With r2SCAN+rVV10, we obtain for ThPO (space group C2/m) a V/N of 19.5 Å^3/atom.
Calculations on rocksalt LaTe with DFT (PBE) yield a V/N of 34.1 Å^3/atom. In experiments on LaTe (Fm-3m), the volume is 32.91 Å³/atom (diffraction).
Calculations on Sc2Te3 (space group Fddd) with r2SCAN+rVV10 yield a V/N of 29.7 Å^3/atom. In experiments on it, the volume is 29.41 Å³/atom (298 K, diffraction).
With DFT (r2SCAN), we obtain for ScTiB₂C (space group R3m) a V/N of 10.1 Å^3/atom.
With DFT (r2SCAN), we obtain for Cs₂MoO₂F₄ (space group Imm2) a V/N of 21.2 Å^3/atom.
Calculations on Cs₂Au₂SnS₄ (space group Fddd) with HSEsol yield a V/N of 30.1 Å^3/atom. Experimentally, it has a volume of 29.98 Å³/atom (diffraction).
With DFT (r2SCAN), we obtain for KHS (space group P2₁/m) a V/N of 23.1 Å^3/atom.
Calculations on Ca3In (space group Fm-3m) with DFT (PBE) yield a V/N of 32.8 Å^3/atom.
Calculations on CaMgPt (space group I4/mmm) with DFT (PBEsol) yield a V/N of 21.6 Å^3/atom.
Calculations on SmPdGa₃ (space group I4mm) with DFT (PBE) yield a V/N of 19.6 Å^3/atom.
With rigid-ion Morse (force field), we obtain for Ba₂GeO₄ (space group I4/mmm) a V/N of 14.6 Å^3/atom.
With optB86b-vdW, we obtain for SnSiP (space group P3̄m1) a V/N of 22.5 Å^3/atom.
Calculations on CaAl2Si2-type BaCd₂As₂ (space group P3̄m1) with DFT (PBE) yield a V/N of 28.3 Å^3/atom.
With DFT (r2SCAN), we obtain for Sr₃Pd₂O₇ (space group I4/mmm) a V/N of 13.3 Å^3/atom.
Calculations on argutite (GeO₂) with PET-OMAD-S (machine-learned potential) yield a V/N of 9.4 Å^3/atom. Measurements on it find a volume of 9.26 Å³/atom (diffraction).
Calculations on antifluorite K₂Te with PET-OMAD-S (machine-learned potential) yield a V/N of 44.2 Å^3/atom. When it is measured, the volume is 45.15 Å³/atom (diffraction).
With PET-OMat-S (machine-learned potential), we obtain for zinc-blende ZnS (space group F-43m) (+1.5% uniaxial strain along [001]) a V/N of 20.3 Å^3/atom. In the lab, unstrained ZnS (F-43m) shows a volume of 19.09 Å³/atom (diffraction).
Calculations on InAl₂P₂As (space group I4̄m2) with GFN1-xTB (tight binding) yield a V/N of 22.9 Å^3/atom.
Calculations on CaRe₂O₈ (space group P4/nnc) with DFT (r2SCAN) yield a V/N of 18.0 Å^3/atom.
Calculations on V₂O₅ (space group P4/n) with PBE0 yield a V/N of 13.9 Å^3/atom. Experiment gives V2O5 (Pmmn) a volume of 12.65 Å³/atom (diffraction).
Calculations on Ni₂PdSb₃Te (space group P3m1) with DFT (r2SCAN) yield a V/N of 20.4 Å^3/atom.
Calculations on NaNCO (space group R3m) with DFT (LDA) yield a V/N of 13.0 Å^3/atom. In experiments on it, the volume is 13.93 Å³/atom (diffraction).
With GFN1-xTB (tight binding), we obtain for AgI (space group Fm3̄m) a V/N of 28.9 Å^3/atom. In the lab, AgI (P6mm) shows a volume of 34.45 Å³/atom (diffraction).
With DFT (r2SCAN), we obtain for Ti₂CSe (space group P6₃/mmc) a V/N of 13.4 Å^3/atom.